DFT results

As measured, CdS (F-43m) has a volume of 24.81 Å³/atom (diffraction). optB88-vdW gives zinc-blende cadmium sulphide (F-43m) a cell volume per atom of 25.7 Å³ per atom.
MACE-MPA-0 (machine-learned potential) predicts that orthorhombic Cd2Hg2MgS5 (Imm2) has a cell volume per atom of 26.0 Å³ per atom.
MACE-MPA-0 (machine-learned potential) gives orthorhombic LuNO2Ti (Imma) a cell volume per atom of 11.3 Å³ per atom.
DFT-r2SCAN gives rhombohedral CNbTi2 (R-3m) a cell volume per atom of 14.4 Å³ per atom.
DFT-PBEsol predicts that orthorhombic SbTeZn2 (Amm2) has a cell volume per atom of 22.3 Å³ per atom.
As measured, PtGeSe (Pca21) has a volume of 18.24 Å³/atom (diffraction). DFT-r2SCAN gives PtGeSe (Pca21) a cell volume per atom of 18.6 Å³ per atom.
r2SCAN+U gives tetragonal LiMnO4Ti (P4322) a cell volume per atom of 10.6 Å³ per atom.
MACE-MPA-0 (machine-learned potential) predicts that CrPb (P213) (remark: not the ground state) has a cell volume per atom of 22.0 Å³ per atom.
r2SCAN+rVV10 predicts that rhombohedral AlSbTeZn (R3m) has a cell volume per atom of 28.7 Å³ per atom.
OFR2 predicts that cubic CaGeLi2 (Fm-3m) has a cell volume per atom of 17.5 Å³ per atom.
r2SCAN+U+rVV10 gives trigonal Br6NaPuV (P-31c) a cell volume per atom of 30.2 Å³ per atom.
DFT-r2SCAN predicts that Hf2ZrPd4Sb4 (Pm) has a cell volume per atom of 20.8 Å³ per atom.